Simulation summary

Formula  Symmetry  System  Method  Remark  Result  experimental value
GaO3V  Cmcm  (110) surface, 9.0 Å thin film  BEEF-vdW  not the ground state  CBM depth below vacuum 4.9 eV  -
ordered YMg0.5Zn1.5Pt2  P-4m2  -  DFT (r2SCAN)  -  plasma frequency 5.06 eV; Fermi velocity vF (rms) 6.46 ×10⁵ m/s; bulk resistivity × electron mean free path 12.9 ×10⁻¹⁶ Ω m²; minimum plasma energy ħω_p 4.90 eV; max. plasma freq. 5.13 eV; ρ0λ along the best axis 11.9 ×10⁻¹⁶ Ω m²  -
Ga2MgTe4  P-42m  -  hybrid DFT (HSE06)  doubtful: it includes the strain energy of another functional's geometry  formation energy from the elements -0.6 eV atom⁻¹  -
WC(10-10)/PdF4(010) interface  -  -  r2SCAN+rVV10  -  shortest distance across the interface 1.37 Å; interface dipole barrier -4.81 eV  -
In3ScSe6  R3  -  AMSET (on r2SCAN's bands)  -  μn in the cell 354.4 cm² V⁻¹ s⁻¹; hole mobility μp in the solar cell 16.5 cm² V⁻¹ s⁻¹  -
Sr3Zn2Al4  P-6m2  -  DFT (r2SCAN)  -  absorption cross section per unit volume of a small sphere in water from 400 to 700 nm 27 μm²/μm³; absorption cross section per unit volume of a small sphere in water from 700 to 1350 nm 6.5 μm²/μm³  -
CaHfO7Si2  C2  -  DFT (r2SCAN)  -  energy above the ground-state hull 1 meV per atom; cohesive energy Ec 6.80 eV atom⁻¹; mass density 4.74 g/cm3; formation energy with SOC -3.370 eV atom⁻¹  -
Pt3Bi2Se2  I213  -  HSE06 + spin-orbit coupling  -  S (undoped, 300 K) -7 μV/K; S (undoped, 600 K) -10 μV/K; S (undoped, 900 K) -11 μV/K  -
CrIr2Ta  I4/mmm  -  r2SCAN + spin-orbit coupling  -  chromium orbital moment m_orb for S ∥ a 0.043 Bohr magnetons; iridium orbital moment m_orb for S ∥ a -0.010 Bohr magnetons  -
rock-salt RbI  Fm-3m  -  MS2  -  calculated bandgap 4.5 eV  band gap 6.1 eV (rocksalt)
Cd4MgO6Zn  Pm  -  hybrid DFT (HSE06)  -  volume per atom 18 Å3/atom  -
Fe3N2  I4/mmm  FM  DFT (r2SCAN)  -  density of states within about 0.4 eV of the Fermi energy 0.577 states/eV per atom; spin polarization P close to the Fermi level -29.97 %; max. atomic spin moment ms 3.071 Bohr magnetons  -
NP-LaPtSn  -  -  DFT (r2SCAN)  -  unscreened Drude plasma energy 3.03 eV; lowest bare plasma energy over all polarisations 2.56 eV; lowest plasmon energy ħω_pl 12.94 eV; total solar absorptance of an opaque surface 50 %; visible light transmittance of a 10 nm film 30 %; hyperbolic bandwidth 0.00 eV  -
PtS2Se2Zr  P3m1  -  r2SCAN+D3(BJ)  -  lowest q = 0 optical phonon frequency ν_opt (minus sign if imaginary) 28.89 cm⁻¹  -
Al2Mg3Ni4  P-3m1  -  DFT (r2SCAN)  -  bulk elastic modulus 110 GPa  -
AlIn2Zr  I4/mmm  neutral zirconium-on-indium antisite (Zr_In), 36-atom cell, chemical potentials of the pure elements  DFT-PBEsol  -  defect formation energy 0.7 eV  -